When C15 ZrCr2 (space group Fd-3m) is calculated with PBEsol, the Cr spin moment is 0.00 μB. In the lab, CrCl2 (Pnnm) shows an ordered moment of 3.68 μB (for Cr, 4.2 K). We ran LAK on orthorhombic CrCl2 (space group Pnnm) and found that its Cr spin moment is 3.44 μB. In the lab, CrB2 (P6/mmm) shows an ordered moment of 0.5 μB (hexagonal C32 (AlB2-type), single crystal, for Cr, neutron scattering). When AlB2-type CrB2 is calculated with PBEsol, the Cr spin moment is 0.87 μB. Measurements on CrBr3 (R-3) find an ordered moment of 2.74 μB (rhombohedral layered, for Cr, 6 K, neutron powder diffraction). When rhombohedral CrBr3 is calculated with r2SCAN+D4, the Cr spin moment is 2.85 μB.